Hg2WTe2O8 in C2/c by HSE06 (remark: without LO-TO splitting) → highest-frequency Γ mode without LO–TO splitting 966 cm^-1
ScInAl2N4 in P4mm by PBEsol (remark: without LO-TO splitting) → highest-frequency Γ mode without LO–TO splitting 761 cm^-1
In2AlN3 in I-4m2 by PBEsol (remark: without LO-TO splitting) → highest-frequency Γ mode without LO–TO splitting 645 cm^-1
NiAs-type PtBi in P63/mmc by PET-OMAD-S (machine-learned potential) (remark: without LO-TO splitting) → highest-frequency Γ mode without LO–TO splitting 167 cm^-1
Ca2MgN2 in Cmc21 by r2SCAN (remark: without LO-TO splitting) → highest-frequency Γ mode without LO–TO splitting 523 cm^-1
Cu2P2SeS in P21 by r2SCAN (remark: without LO-TO splitting) → highest-frequency Γ mode without LO–TO splitting 462 cm^-1
MgCdTe2 in P-4m2 by PET-OMAD-S (machine-learned potential) (remark: without LO-TO splitting) → highest-frequency Γ mode without LO–TO splitting 252 cm^-1
SnGe in F-43m by PBE (remark: without LO-TO splitting) → highest-frequency Γ mode without LO–TO splitting 220 cm^-1
nickeline (NiAs), +1.5% strain along [0001], no Poisson relaxation by CHGNet 0.3.0 (machine-learned potential) (remark: without LO-TO splitting) → highest-frequency Γ mode without LO–TO splitting 197 cm^-1
rock-salt CsH in Fm-3m by PBE (remark: without LO-TO splitting) → highest-frequency Γ mode without LO–TO splitting 353 cm^-1
Ta2HfC3 in I4/mmm by PBEsol (remark: without LO-TO splitting) → highest-frequency Γ mode without LO–TO splitting 653 cm^-1
BaGeSe3 in Cmc21 by r2SCAN+rVV10 (remark: without LO-TO splitting) → highest-frequency Γ mode without LO–TO splitting 308 cm^-1
layered LiCoO2 in R-3m, -1.5% (0001) biaxial strain by PET-OMAD-S (machine-learned potential) (remark: without LO-TO splitting) → highest-frequency Γ mode without LO–TO splitting 600 cm^-1 [expt.: unstrained LiCoO2 (rhombohedral layered, R-3m): highest zone-centre phonon 595 cm⁻¹ (Raman spectroscopy)]
TaMo2CN2 in P-6m2 by PBEsol (remark: without LO-TO splitting) → highest-frequency Γ mode without LO–TO splitting 683 cm^-1
MgScSe2I in I-4m2, +0.75% shear strain between [001] and [100] by PBEsol (remark: without LO-TO splitting) → highest-frequency Γ mode without LO–TO splitting 295 cm^-1
Li2PdGa in F-43m by PBEsol (remark: without LO-TO splitting) → highest-frequency Γ mode without LO–TO splitting 427 cm^-1
zincblende CdS in F-43m, under an applied pressure of 2 GPa by PBEsol (remark: without LO-TO splitting) → highest-frequency Γ mode without LO–TO splitting 248 cm^-1 [expt.: CdS (F-43m): highest zone-centre phonon 246 cm⁻¹ (film, 4.1 nm, 100 K, in situ resonant Raman)]
Hf2ZrCN2 in P-3m1 by PBEsol (remark: without LO-TO splitting) → highest-frequency Γ mode without LO–TO splitting 623 cm^-1
PbLaO2Cl in I4mm by r2SCAN (remark: without LO-TO splitting) → highest-frequency Γ mode without LO–TO splitting 447 cm^-1
PtAl4 in I4/mmm by PBEsol (remark: without LO-TO splitting) → highest-frequency Γ mode without LO–TO splitting 329 cm^-1
ZnSnO2 in P4mm by vdW-DF2 (remark: without LO-TO splitting) → highest-frequency Γ mode without LO–TO splitting 472 cm^-1
KAuSe in Cmcm by r2SCAN (remark: without LO-TO splitting) → highest-frequency Γ mode without LO–TO splitting 231 cm^-1
WMo3N4 in P-6m2 by PET-OMat-S (machine-learned potential) (remark: without LO-TO splitting) → highest-frequency Γ mode without LO–TO splitting 596 cm^-1
ScAgSe2 in P-3m1, -0.75% (0001) biaxial strain by PBEsol (remark: without LO-TO splitting) → highest-frequency Γ mode without LO–TO splitting 264 cm^-1